Simulation summary

crystal & space group & system & method & average volume per atom [A^3/atom] & experiment \\
\hline
LuReB4 & Cmmm & - & r²SCAN & 10.0 & - \\
orthorhombic Ni₃O₄ & Cmmm & - & r²SCAN & 9.8 & - \\
tetragonal SnRb₂Po₅ & I4/mcm & - & r²SCAN+rVV10 & 39.3 & - \\
rhombohedral In₃MnP₃Se & R3m & - & r²SCAN & 25.6 & - \\
tetragonal FeV₄P & I422 & - & r²SCAN & 12.6 & - \\
rhombohedral ZnPbF₆ & R3̄ & - & r²SCAN+rVV10 & 13.2 & volume = 13.86 Å³/atom (diffraction) \\
cubic NiHfGe & F4̄3m & -1.2% (001) biaxial strain & PET-OMat-S (machine-learned potential) & 16.4 & - \\
cubic DyCaS₂ & Fd3̄m & - & r²SCAN & 21.7 & - \\
SrZnSi & P63/mmc & - & r²SCAN+rVV10 & 23.5 & - \\
CdLu₂S₄ thiospinel & - & - & GGA-PBE & 24.6 & volume = 23.41 Å³/atom (diffraction) \\
monoclinic Sr₃Mn₂O₈ & Cm & - & r²SCAN+U & 12.4 & - \\
tetragonal SnSr₃Li₂Sb₄ & I4̄2d & - & r²SCAN & 29.1 & - \\